Q: What does r2SCAN+U give for green phase Lu-211?
A: The mean Bader basin volume (Ba) is 22.1 Å³, the mean Bader basin volume (Lu) is 11.5 Å³, the mean Bader basin volume (Cu) is 9.6 Å³ and the mean Bader basin volume (O) is 12.7 Å³.

Q: What does PET-OMat-S (machine-learned potential) give for Al5IrTi2 (space group C2/m)?
A: The volume is 15.6 Å³ per atom.

Q: What does r2SCAN give for In3Hf2Mg (space group Cmmm)?
A: The formation energy is -0.25 eV per atom.

Task: estimate the r2SCAN result for ordered RuSb1.5P0.5 (space group Pm).
Answer: mean phonon frequency 189 cm-1, Debye temperature of the mean phonon frequency 363 K, widest phonon gap 17 cm-1, zero point energy 35.1 meV/atom and isochoric specific heat at 298 K 0.231 J/(g K)

Task: estimate the r2SCAN result for InMgSr (space group Pnma) (NM calculation).
Answer: density 4.11 g/cm³, cohesive energy 2.39 eV/atom and states at Fermi level 0.705 per eV per atom

Task: estimate the r2SCAN result for LaGe5 (space group Immm).
Answer: volume 21.2 Å³ per atom

Q: What does r2SCAN+rVV10 give for K2CaSnSe4 (space group I-42m)?
A: The quadrupole coupling size (Ca) is 2.66 MHz, the highest NQR line (Ca) is 0.570 MHz, the field gradient Vzz (Sn) is -2.12 ×10²¹ V/m², the field gradient's asymmetry (Sn) is 0.00, the field gradient Vzz (Se) is 33.2 ×10²¹ V/m² and the field gradient's asymmetry (Se) is 0.10.

Task: estimate the r2SCAN result for AgIr3La2As4 (space group P-4m2).
Answer: states at Fermi level with spin-orbit coupling 0.40 per eV per atom

Task: estimate the vdW-DF2 result for zircon-type LuPO4 (space group I41/amd).
Answer: isotropic shear modulus 67.7 GPa, isotropic Young's modulus 175 GPa, isotropic Poisson's ratio 0.291, elastic constant C11 263 GPa, elastic constant C12 25.7 GPa and elastic constant C13 92.2 GPa
Experiment gives it a shear modulus of 73.3 GPa (Hill average of elastic constants measured by Brillouin scattering), a Young's modulus of 192.1 GPa (Hill average of elastic constants measured by Brillouin scattering), a Poisson's ratio of 0.31 (Hill average of elastic constants measured by Brillouin scattering), a C11 of 320 GPa (Brillouin scattering), a C12 of 36 GPa (Brillouin scattering) and a C13 of 115 GPa (Brillouin scattering).

Task: estimate the r2SCAN result for Pt2PdMn (space group P4/mmm).
Answer: shear modulus 80.2 GPa, Young's modulus 212 GPa, Poisson ratio 0.32, density 15.4 g/cm³, hydrostatic bulk modulus 201 GPa and universal anisotropy index 0.72

Task: estimate the r2SCAN+rVV10 result for BiCa4SbO(101) surface (space group I4mm) (Ca termination above Sb, from the bulk band edges).
Answer: surface electron affinity 2.04 eV

Q: What does r2SCAN+U give for Ba2CrNbO6 (space group Fm-3m)?
A: The bulk modulus is 170 GPa.

Q: What does r2SCAN give for CuIrF6 (space group C2/c)?
A: The sizes of spin moments (with spin-orbit coupling, Cu) is 0.74 μB.

Task: estimate the r2SCAN result for FeMnLaC2 (space group I-4m2).
Answer: resistivity times mean free path along worst axis 29.0 ×10⁻¹⁶ Ω m² and spin polarisation of current 20 %

Q: What does PBEsol give for ZrSnO4 (space group Cmmm)?
A: The density is 6.07 g/cm³ and the energy above competing phases is 46 meV/atom.

Task: estimate the r2SCAN result for TaRhO4 (space group I41md) (remark: signs depend on the cell's orientation).
Answer: electrons' part of the Pockels coefficient (r13) 2.69 pm/V, electrons' part of the Pockels coefficient (r51) 2.54 pm/V and electrons' part of the Pockels coefficient (r33) 2.19 pm/V